Computed values

| Compound | Space group | System | lab value | Theory | Remark | Result |
|---|---|---|---|---|---|---|
| gamma-titanium aluminide | P4/mmm, #123 | ε_[110] = -1.6%, uniaxial | - | PBE | - | electronic DOS in a window of about ±0.2 eV centered on the Fermi energy 0.902 states/eV per atom; Fermi-surface average of vF 3.710 10⁵ m/s |
| MoSb (molybdenum antimonide) | P-6m2, #187 | - | - | PBE | - | electronic DOS in a window of about ±0.2 eV centered on the Fermi energy 0.513 states/eV per atom; Fermi-surface average of vF 4.933 10⁵ m/s |
| alpha-tin | Fd-3m, #227 | - | - | PBE | doubtful | electronic DOS in a window of about ±0.2 eV centered on the Fermi energy 0.084 states/eV per atom |
| Cu3Au-type ZnPt3 | - | - | - | PBEsol | doubtful | electronic DOS in a window of about ±0.2 eV centered on the Fermi energy 0.899 states/eV per atom; Fermi-surface average of vF 4.068 10⁵ m/s |
| B2 MgAu | Pm-3m, #221 | - | - | r2SCAN | - | electronic DOS in a window of about ±0.2 eV centered on the Fermi energy 0.269 states/eV per atom; Fermi-surface average of vF 14.05 10⁵ m/s; G_VRH 32.55 GPa; polycrystalline Young's modulus (Hill) 87.36 GPa; elastic stiffness c11 111.0 GPa; elastic stiffness c12 82.71 GPa |
| ZrVC2 (zirconium vanadium carbide) | R-3m, #166 | - | - | PBEsol | - | electronic DOS in a window of about ±0.2 eV centered on the Fermi energy 0.432 states/eV per atom; Fermi-surface average of vF 4.094 10⁵ m/s; free-carrier plasma energy averaged over all directions 4.505 eV; ab-plane unscreened plasma frequency 4.167 eV; unscreened plasma frequency along c 5.116 eV; product of resistivity and electron mean free path, averaged over directions 11.31 10⁻¹⁶ Ω m² |
| YCu | Pm-3m | - | - | r2SCAN | - | electronic DOS in a window of about ±0.2 eV centered on the Fermi energy 0.554 states/eV per atom; Fermi-surface average of vF 6.267 10⁵ m/s |
| YCo2Si2 (yttrium cobalt silicide) | I4/mmm, #139 | - | - | PBEsol | - | electronic DOS in a window of about ±0.2 eV centered on the Fermi energy 0.570 states/eV per atom; G_VRH 101.2 GPa; polycrystalline Young's modulus (Hill) 250.5 GPa; elastic stiffness c11 269.2 GPa; elastic stiffness c12 103.2 GPa; elastic stiffness c13 108.4 GPa |
| intermetallic LaZn | Pm-3m, #221 | (110)-plane biaxial strain: -1.5% | - | r2SCAN | - | electronic DOS in a window of about ±0.2 eV centered on the Fermi energy 0.929 states/eV per atom; Fermi-surface average of vF 4.624 10⁵ m/s; free-carrier plasma energy averaged over all directions 5.248 eV; product of resistivity and electron mean free path, averaged over directions 10.81 10⁻¹⁶ Ω m² |
| CsCl-type ruthenium aluminide | - | - | - | rev-vdW-DF2 | - | electronic DOS in a window of about ±0.2 eV centered on the Fermi energy 0.798 states/eV per atom; Fermi-surface average of vF 5.538 10⁵ m/s; free-carrier plasma energy averaged over all directions 7.787 eV; product of resistivity and electron mean free path, averaged over directions 5.578 10⁻¹⁶ Ω m² |
| intermetallic AuZn2 | Fm-3m, #225 | - | - | PBE | - | electronic DOS in a window of about ±0.2 eV centered on the Fermi energy 0.376 states/eV per atom; Fermi-surface average of vF 10.98 10⁵ m/s |
| HfSTe | P3m1, #156 | atomically thin sheet, N = 4 layers | - | PBE+D3(BJ) | - | electronic DOS in a window of about ±0.2 eV centered on the Fermi energy 0.221 states/eV per atom |
| fluorite-type PtGa2 | Fm-3m | -2% biaxial strain in the (110) plane | - | LDA | - | electronic DOS in a window of about ±0.2 eV centered on the Fermi energy 0.385 states/eV per atom; Fermi-surface average of vF 10.27 10⁵ m/s |
| HfMoN2 (hafnium molybdenum nitride) | P-6m2, #187 | - | - | optB86b-vdW | - | electronic DOS in a window of about ±0.2 eV centered on the Fermi energy 0.270 states/eV per atom; Fermi-surface average of vF 2.406 10⁵ m/s; free-carrier plasma energy averaged over all directions 1.973 eV; ab-plane unscreened plasma frequency 2.284 eV; unscreened plasma frequency along c 1.115 eV; product of resistivity and electron mean free path, averaged over directions 32.04 10⁻¹⁶ Ω m² |
| intermetallic VZn3 | Pm-3m, #221 | at 8 GPa | - | PBEsol | - | electronic DOS in a window of about ±0.2 eV centered on the Fermi energy 0.445 states/eV per atom; Fermi-surface average of vF 3.899 10⁵ m/s; G_VRH 88.30 GPa; polycrystalline Young's modulus (Hill) 226.2 GPa; elastic stiffness c11 248.7 GPa; elastic stiffness c12 133.6 GPa |
| Au (gold) | - | +2% equibiaxial strain in (001), other strain components zero | unstrained Au (Fm-3m): plasma energy 9.03 eV, plasma energy 9.1 eV (Drude plasma energy), plasma energy 9 eV (approximate, Drude plasma energy) | PW91 | - | electronic DOS in a window of about ±0.2 eV centered on the Fermi energy 0.300 states/eV per atom; Fermi-surface average of vF 13.17 10⁵ m/s; free-carrier plasma energy averaged over all directions 8.547 eV; ab-plane unscreened plasma frequency 8.544 eV; unscreened plasma frequency along c 8.551 eV; product of resistivity and electron mean free path, averaged over directions 8.933 10⁻¹⁶ Ω m² |
| NaMgGe | P4/nmm | - | - | r2SCAN | doubtful | electronic DOS in a window of about ±0.2 eV centered on the Fermi energy 0.461 states/eV per atom |
| intermetallic TaNb2 | I4/mmm, #139 | with the lattice vectors of TaMo2 | - | PBE | - | electronic DOS in a window of about ±0.2 eV centered on the Fermi energy 1.214 states/eV per atom; Fermi-surface average of vF 5.327 10⁵ m/s |
| Ga2CS | P63/mmc | - | - | r2SCAN | - | electronic DOS in a window of about ±0.2 eV centered on the Fermi energy 0.110 states/eV per atom; elastic stiffness c11 253.0 GPa; elastic stiffness c12 110.8 GPa; elastic stiffness c13 49.64 GPa; elastic stiffness c33 310.7 GPa; elastic stiffness c44 -10.64 GPa |
| intermetallic NiCu2Hg | P4/mmm, #123 | - | - | LDA | - | electronic DOS in a window of about ±0.2 eV centered on the Fermi energy 0.293 states/eV per atom; Fermi-surface average of vF 6.020 10⁵ m/s; G_VRH 61.49 GPa; polycrystalline Young's modulus (Hill) 165.2 GPa; elastic stiffness c11 226.3 GPa; elastic stiffness c12 161.3 GPa |
| Ba2CaN2 | I4/mmm | - | - | r2SCAN | doubtful | electronic DOS in a window of about ±0.2 eV centered on the Fermi energy 0.645 states/eV per atom |
| Cu3Au-type TiZn3 | - | - | - | r2SCAN | - | electronic DOS in a window of about ±0.2 eV centered on the Fermi energy 0.738 states/eV per atom; Fermi-surface average of vF 3.841 10⁵ m/s; free-carrier plasma energy averaged over all directions 5.055 eV; product of resistivity and electron mean free path, averaged over directions 9.098 10⁻¹⁶ Ω m² |
| FeNiB2 (iron nickel boride) | Pmn21, #31 | (100) surface, film thickness 7.7 Å | - | PBE | doubtful | electronic DOS in a window of about ±0.2 eV centered on the Fermi energy 0.518 states/eV per atom |
| Ta (tantalum metal) | Im-3m, #229 | (001)-plane biaxial strain: +2% | unstrained Ta (Im-3m): plasma energy 6.2 eV, plasma energy 7.2 eV (295 K, Drude fit) | optB88-vdW | - | electronic DOS in a window of about ±0.2 eV centered on the Fermi energy 1.409 states/eV per atom; Fermi-surface average of vF 5.702 10⁵ m/s; free-carrier plasma energy averaged over all directions 8.782 eV; ab-plane unscreened plasma frequency 8.613 eV; unscreened plasma frequency along c 9.110 eV; product of resistivity and electron mean free path, averaged over directions 4.242 10⁻¹⁶ Ω m² |